DFT results

Within DFT-r2SCAN, ordered Mg₀.₅Zn₀.₅Se (Pmc2₁) is found to have a refractive index for light polarized along the a axis of 2.281, a n (E ∥ b) of 2.251 and a refractive index for polarisation parallel to the c-axis of 2.283. Ag₂S₃ (Fdd2) was studied in r2SCAN and r2SCAN+rVV10, where its refractive index for light polarized along the a axis equals 2.978, its n (E ∥ b) equals 2.584 and its refractive index for polarisation parallel to the c-axis equals 2.398. Ga₂AlSb₃ (I4̄m2) was studied in DFT-r2SCAN, where its ordinary index of refraction no (E ⊥ c) equals 3.629 and its refractive index for polarisation parallel to the c-axis equals 3.622. Within DFT-r2SCAN, ordered Sc₀.₅Al₀.₅N (Pmc2₁) is found to have a refractive index for light polarized along the a axis of 2.318, a n (E ∥ b) of 2.278 and a refractive index for polarisation parallel to the c-axis of 2.360. Pb3Zr2TiO9 (Cm) was studied in DFT-r2SCAN, where its refractive index n for polarisation along θ = 31° from z, φ = 180° from x equals 2.345, its n (E ∥ b) equals 2.410 and its refractive index n for polarisation along θ = 59° from z, φ = 0° from x equals 2.416. AuCN (aurous cyanide) (P6mm) was studied in r2SCAN and r2SCAN+rVV10, where its ordinary index of refraction no (E ⊥ c) equals 2.500 and its refractive index for polarisation parallel to the c-axis equals 2.510. Within r2SCAN and r2SCAN+rVV10, K₆InTe₄Cl (P6₃mc) is found to have an ordinary index of refraction no (E ⊥ c) of 1.977 and a refractive index for polarisation parallel to the c-axis of 1.999. CaBi₂TiO₆ (R3) was studied in DFT-r2SCAN, where its ordinary index of refraction no (E ⊥ c) equals 2.409 and its refractive index for polarisation parallel to the c-axis equals 2.276. ordered InSe₀.₅S₀.₅ (P3m1) was studied in r2SCAN and r2SCAN+rVV10, where its ordinary index of refraction no (E ⊥ c) equals 2.612 and its refractive index for polarisation parallel to the c-axis equals 2.356. Within DFT-r2SCAN, Y₃Si₆N₁₁ (P4bm) is found to have an ordinary index of refraction no (E ⊥ c) of 2.213 and a refractive index for polarisation parallel to the c-axis of 2.166. Within DFT-r2SCAN, MgCd₂O₃ (Cmc2₁) is found to have a refractive index for light polarized along the a axis of 2.060, a n (E ∥ b) of 2.065 and a refractive index for polarisation parallel to the c-axis of 2.080. Within DFT-r2SCAN, Nb₃O₇F (Cm) is found to have a refractive index n for polarisation along θ = 81° from z, φ = 180° from x of 2.185, a n (E ∥ b) of 2.211 and a refractive index n for polarisation along θ = 9° from z, φ = 0° from x of 2.323. Ti3Ni4Bi2Sb2 (I-42m) was studied in DFT-r2SCAN, where its ordinary index of refraction no (E ⊥ c) equals 4.625 and its refractive index for polarisation parallel to the c-axis equals 4.649. Within r2SCAN and r2SCAN+rVV10, rhombohedral boron nitride is found to have an ordinary index of refraction no (E ⊥ c) of 2.121 and a refractive index for polarisation parallel to the c-axis of 1.636. Measurements on BN (P63/mmc) find a refractive index of 1.5364 (single crystal, at 589 nm, along c, imaging spectroscopic ellipsometry). Measurements on BN (hexagonal (h-BN), P63/mmc) find a refractive index of 2.1 (in the basal plane). Within DFT-r2SCAN, ZnInAlS₄ (I4̄) is found to have an ordinary index of refraction no (E ⊥ c) of 2.273 and a refractive index for polarisation parallel to the c-axis of 2.243. Within DFT-r2SCAN, MgGa2Te2Se2 (C2) is found to have a refractive index n for polarisation along θ = 14° from z, φ = 0° from x of 2.585, a n (E ∥ b) of 2.632 and a refractive index n for polarisation along θ = 76° from z, φ = 180° from x of 2.643. Sr₄Al₆MoO₁₆ (I4̄m2) was studied in DFT-r2SCAN, where its ordinary index of refraction no (E ⊥ c) equals 1.625 and its refractive index for polarisation parallel to the c-axis equals 1.632. ordered CdTe₀.₂₅Se₀.₇₅ (Pmm2) was studied in r2SCAN and r2SCAN+rVV10, where its refractive index for light polarized along the a axis equals 2.623, its n (E ∥ b) equals 2.616 and its refractive index for polarisation parallel to the c-axis equals 2.614. Within DFT-r2SCAN, LaHfF₇ (P2₁) is found to have a refractive index n for polarisation along θ = 82° from z, φ = 0° from x of 1.476, a n (E ∥ b) of 1.477 and a refractive index n for polarisation along θ = 8° from z, φ = 180° from x of 1.485. Within r2SCAN and r2SCAN+rVV10, KAs (P2₁2₁2₁) is found to have a refractive index for light polarized along the a axis of 3.021, a n (E ∥ b) of 2.293 and a refractive index for polarisation parallel to the c-axis of 2.277. BiO(IO₃) (bismuth oxide iodate) (Pca2₁) was studied in DFT-r2SCAN, where its refractive index for light polarized along the a axis equals 2.352, its n (E ∥ b) equals 2.228 and its refractive index for polarisation parallel to the c-axis equals 2.350. Within DFT-r2SCAN, Ag₃PSe₄ (Pmn2₁) is found to have a refractive index for light polarized along the a axis of 2.886, a n (E ∥ b) of 2.834 and a refractive index for polarisation parallel to the c-axis of 2.874. Within r2SCAN and r2SCAN+rVV10, ZnIn₂Te₂S₂ (P1) is found to have a refractive index n for polarisation along θ = 84° from z, φ = −9° from x of 2.612, a refractive index n for polarisation along θ = 50° from z, φ = −105° from x of 2.682 and a refractive index n for polarisation along θ = 41° from z, φ = 88° from x of 2.798. HoAgTe2 (P-421m) was studied in DFT-r2SCAN, where its ordinary index of refraction no (E ⊥ c) equals 3.193 and its refractive index for polarisation parallel to the c-axis equals 3.059. Within DFT-r2SCAN, Ca₂BiSbO₆ (R3) is found to have an ordinary index of refraction no (E ⊥ c) of 2.116 and a refractive index for polarisation parallel to the c-axis of 2.106. KNaGeO3 (Pna21) was studied in DFT-r2SCAN, where its refractive index for light polarized along the a axis equals 1.633, its n (E ∥ b) equals 1.645 and its refractive index for polarisation parallel to the c-axis equals 1.645. Within DFT-r2SCAN, ordered Mg₀.₅Hg₀.₅Te (Pmn2₁) is found to have a refractive index for light polarized along the a axis of 2.887, a n (E ∥ b) of 2.750 and a refractive index for polarisation parallel to the c-axis of 2.759. Within r2SCAN and r2SCAN+rVV10, Ba₄As₂S (I4̄2d) is found to have an ordinary index of refraction no (E ⊥ c) of 2.714 and a refractive index for polarisation parallel to the c-axis of 2.773. RbLiCrO4 (P31c) was studied in DFT-r2SCAN, where its ordinary index of refraction no (E ⊥ c) equals 1.637 and its refractive index for polarisation parallel to the c-axis equals 1.647. Within DFT-r2SCAN, Li₃AlGeO₅ (Pna2₁) is found to have a refractive index for light polarized along the a axis of 1.657, a n (E ∥ b) of 1.655 and a refractive index for polarisation parallel to the c-axis of 1.678. Within DFT-r2SCAN, CaGeS₂ (Pmc2₁) is found to have a refractive index for light polarized along the a axis of 3.485, a n (E ∥ b) of 3.039 and a refractive index for polarisation parallel to the c-axis of 2.737. Ba(PF₆)₂ (barium hexafluorophosphate) (P4̄m2) was studied in DFT-r2SCAN, where its ordinary index of refraction no (E ⊥ c) equals 1.356 and its refractive index for polarisation parallel to the c-axis equals 1.351.